Computed values

When Sc2CoRhGa4 [Amm2] is calculated with r2SCAN meta-GGA, the energy above hull is 41 meV/atom, the cohesive energy is 4.35 eV/atom, the states at Fermi level is 0.56 per eV per atom, the unenhanced Sommerfeld coefficient is 10.64 mJ/(mol K²) and the density is 6.90 g/cm³. We ran r2SCAN meta-GGA on Fe2Co3 [No. 166] and found that its energy above hull is 28 meV/atom, its cohesive energy is 4.85 eV/atom, its states at Fermi level is 0.50 per eV per atom, its unenhanced Sommerfeld coefficient is 5.95 mJ/(mol K²) and its density is 8.47 g/cm³. When MgCdO2 [No. 59] is calculated with PET-OMAD-S (machine-learned potential), the lowest optical phonon at the zone centre (negative if imaginary) is 86.05 cm⁻¹, the mean linear thermal expansion coefficient at 300 K is 12.77 10⁻⁶/K, the mean Grüneisen parameter at 300 K is 1.774, the heat capacity at constant pressure at 300 K is 85.80 J/(mol K) and the entropy at 298.15 K is 90.16 J/(mol K). When Ra3Mg2Sb4 [No. 12] is calculated with r2SCAN+rVV10, the energy above hull is 0.0 meV/atom, the cohesive energy is 3.19 eV/atom, the states at Fermi level is 0.09 per eV per atom, the unenhanced Sommerfeld coefficient is 1.80 mJ/(mol K²), the density is 6.01 g/cm³ and the formation energy with spin-orbit coupling is -0.993 eV/atom. When Zr4Pt2NiPd [No. 6] (+0.8% isotropic strain within the (001) plane) is calculated with PBEsol+DMFT, the electronic heat capacity coefficient γ is 14.520 mJ/(mol K²). When CuZn(OH)3Cl [P21/m] is calculated with r2SCAN+rVV10, the vibrational entropy (50 K) is 14.4 J/(mol K), the vibrational entropy (100 K) is 45.9 J/(mol K), the vibrational entropy (200 K) is 107.1 J/(mol K), the vibrational entropy (298 K) is 159.3 J/(mol K), the vibrational entropy (600 K) is 273.6 J/(mol K) and the vibrational entropy (1000 K) is 369.9 J/(mol K). We ran r2SCAN meta-GGA on SrAu2Sn2 [No. 129] and found that its energy above hull is 0.0 meV/atom, its cohesive energy is 3.62 eV/atom, its states at Fermi level is 0.36 per eV per atom, its unenhanced Sommerfeld coefficient is 4.25 mJ/(mol K²), its density is 9.48 g/cm³ and its formation energy with spin-orbit coupling is -0.595 eV/atom. When Ni2AgCu5 [No. 12] (uniaxially strained by +1% along [001]) is calculated with PBEsol+DMFT, the electronic heat capacity coefficient γ is 18.112 mJ/(mol K²). We ran r2SCAN meta-GGA on Sr2ScZrO6 [No. 14] and found that its energy above hull is 83 meV/atom, its cohesive energy is 6.34 eV/atom, its states at Fermi level is 0.62 per eV per atom, its unenhanced Sommerfeld coefficient is 14.5 mJ/(mol K²) and its density is 4.90 g/cm³. We ran r2SCAN+rVV10 on Ag3TeBr2Cl6 [No. 12] and found that its energy above hull is 42 meV/atom, its cohesive energy is 2.51 eV/atom, its states at Fermi level is 0.54 per eV per atom, its unenhanced Sommerfeld coefficient is 15.4 mJ/(mol K²), its density is 4.47 g/cm³ and its formation energy with spin-orbit coupling is -0.596 eV/atom. When Ba3Hf2O7 [No. 139] is calculated with r2SCAN meta-GGA, the vibrational entropy (50 K) is 31 J/(mol K), the vibrational entropy (100 K) is 103 J/(mol K), the vibrational entropy (200 K) is 229 J/(mol K), the vibrational entropy (298 K) is 324 J/(mol K), the vibrational entropy (600 K) is 515 J/(mol K) and the vibrational entropy (1000 K) is 664 J/(mol K). We ran a learned potential, harmonic, on a structure that the potential relaxed and DFT didn't on Ba3In2O5Te [P4/mmm] and found that its ratio of the lowest phonon gap's upper edge to its lower (1 if there is no gap) by a learned potential is 1.11, its zero-point energy by a learned potential is 41.9 meV per atom and its vibrational entropy at 298 K by a learned potential is 348 J/(mol K). When MnP-type RuP is calculated with PBEsol+DMFT, the electronic heat capacity coefficient γ is 4.308 mJ/(mol K²). When La4NiBi2 [No. 139] is calculated with r2SCAN+rVV10, the energy above hull is 68 meV/atom, the cohesive energy is 4.64 eV/atom, the states at Fermi level is 0.84 per eV per atom, the unenhanced Sommerfeld coefficient is 13.79 mJ/(mol K²), the density is 7.52 g/cm³ and the formation energy with spin-orbit coupling is -0.774 eV/atom. We ran r2SCAN meta-GGA on CaCuAg [No. 187] and found that its energy above hull is 88 meV/atom, its cohesive energy is 3.09 eV/atom, its states at Fermi level is 0.37 per eV per atom, its unenhanced Sommerfeld coefficient is 2.64 mJ/(mol K²) and its density is 5.47 g/cm³. When Ruddlesden-Popper Sr2MoO4 (uniaxially strained by +2% along [001]) is calculated with PBEsol+DMFT, the electronic heat capacity coefficient γ is 10.486 mJ/(mol K²). Experiment gives Sr2MoO4 (I4/mmm) a Sommerfeld coefficient of 11.97 mJ/(mol K²) (below 10 K, by heat-pulse calorimetry, on a polycrystal). We ran PBEsol, harmonic, at constant volume on orthorhombic CaTiO3 [Pnma] and found that its harmonic heat capacity at 298 K by PBEsol is 98.5 J/(mol K). In experiments on it, the heat capacity is 97.65 J/(mol K) (298 K). We ran r2SCAN meta-GGA on Y3Mg3Ir2Cu [No. 189] and found that its energy above hull is 0.0 meV/atom, its cohesive energy is 4.50 eV/atom, its states at Fermi level is 0.62 per eV per atom, its unenhanced Sommerfeld coefficient is 13.14 mJ/(mol K²), its density is 7.05 g/cm³ and its formation energy with spin-orbit coupling is -0.535 eV/atom. We ran r2SCAN meta-GGA on SrPtGeSi2 [No. 107] and found that its energy above hull is 16 meV/atom, its cohesive energy is 4.81 eV/atom, its states at Fermi level is 0.29 per eV per atom, its unenhanced Sommerfeld coefficient is 3.40 mJ/(mol K²), its density is 7.10 g/cm³ and its formation energy with spin-orbit coupling is -0.671 eV/atom. We ran r2SCAN meta-GGA on La2RhPd3Sn4 [No. 115] and found that its energy above hull is 17 meV/atom, its cohesive energy is 4.70 eV/atom, its states at Fermi level is 0.60 per eV per atom, its unenhanced Sommerfeld coefficient is 14.0 mJ/(mol K²), its density is 8.66 g/cm³ and its formation energy with spin-orbit coupling is -0.834 eV/atom. We ran r2SCAN meta-GGA on Na4Al3Ge3O12Cl sodalite and found that its isochoric heat capacity (50 K) is 76 J/(mol K), its isochoric heat capacity (100 K) is 193 J/(mol K), its isochoric heat capacity (200 K) is 338 J/(mol K), its isochoric heat capacity (298 K) is 419 J/(mol K), its isochoric heat capacity (600 K) is 520 J/(mol K) and its isochoric heat capacity (1000 K) is 552 J/(mol K). We ran PBEsol+DMFT on TaNbMoP3 [No. 146] and found that its electronic heat capacity coefficient γ is 7.290 mJ/(mol K²). When RhIr2Pt [No. 99] is calculated with r2SCAN meta-GGA, the energy above hull is 16 meV/atom, the cohesive energy is 6.35 eV/atom, the states at Fermi level is 0.98 per eV per atom, the unenhanced Sommerfeld coefficient is 9.28 mJ/(mol K²), the density is 19.73 g/cm³ and the formation energy with spin-orbit coupling is -0.012 eV/atom. We ran r2SCAN meta-GGA on dissakisite-(La) (CaLaMgAl2Si3O12(OH)) and found that its vibrational entropy (50 K) is 13 J/(mol K), its vibrational entropy (100 K) is 59 J/(mol K), its vibrational entropy (200 K) is 187 J/(mol K), its vibrational entropy (298 K) is 310 J/(mol K), its vibrational entropy (600 K) is 603 J/(mol K) and its vibrational entropy (1000 K) is 856 J/(mol K). We ran r2SCAN meta-GGA on Ir2Pt [I4/mmm] and found that its energy above hull is 51 meV/atom, its cohesive energy is 6.59 eV/atom, its states at Fermi level is 1.16 per eV per atom, its unenhanced Sommerfeld coefficient is 8.22 mJ/(mol K²), its density is 21.98 g/cm³ and its formation energy with spin-orbit coupling is 0.052 eV/atom. We ran r2SCAN, quasi-harmonic to first order, at constant pressure, with the electrons' part, if any on Ni15PtGe4 [No. 123] and found that its heat capacity at constant pressure at 300 K by r2SCAN is 488 J/(mol K). We ran r2SCAN meta-GGA on CaCuGa2 [No. 63] and found that its energy above hull is 21 meV/atom, its cohesive energy is 3.34 eV/atom, its states at Fermi level is 0.28 per eV per atom, its unenhanced Sommerfeld coefficient is 2.64 mJ/(mol K²) and its density is 5.46 g/cm³. We ran r2SCAN+U on NaTl2CrF6 [No. 225] and found that its isochoric heat capacity (50 K) is 77 J/(mol K), its isochoric heat capacity (100 K) is 136 J/(mol K), its isochoric heat capacity (200 K) is 196 J/(mol K), its isochoric heat capacity (298 K) is 220 J/(mol K), its isochoric heat capacity (600 K) is 241 J/(mol K) and its isochoric heat capacity (1000 K) is 246 J/(mol K). When FeSnSi [No. 139] is calculated with PBEsol+DMFT, the electronic heat capacity coefficient γ is 3.699 mJ/(mol K²). We ran r2SCAN meta-GGA on TiRhPtCu [Pmmm] and found that its energy above hull is 0.0 meV/atom, its cohesive energy is 5.65 eV/atom, its states at Fermi level is 0.17 per eV per atom, its unenhanced Sommerfeld coefficient is 1.64 mJ/(mol K²), its density is 12.32 g/cm³ and its formation energy with spin-orbit coupling is -0.717 eV/atom. We ran r2SCAN meta-GGA on Li2EuMg2Ge2 [R-3m] and found that its energy above hull is 5 meV/atom, its cohesive energy is 2.86 eV/atom, its states at Fermi level is 0.19 per eV per atom, its unenhanced Sommerfeld coefficient is 3.22 mJ/(mol K²) and its density is 4.14 g/cm³. When the (010) surface plane of HfCo6Ga5 [No. 65] (d_slab = 6.1 Å) is calculated with PBEsol+DMFT, the electronic heat capacity coefficient γ is 70.15 mJ/(mol K²).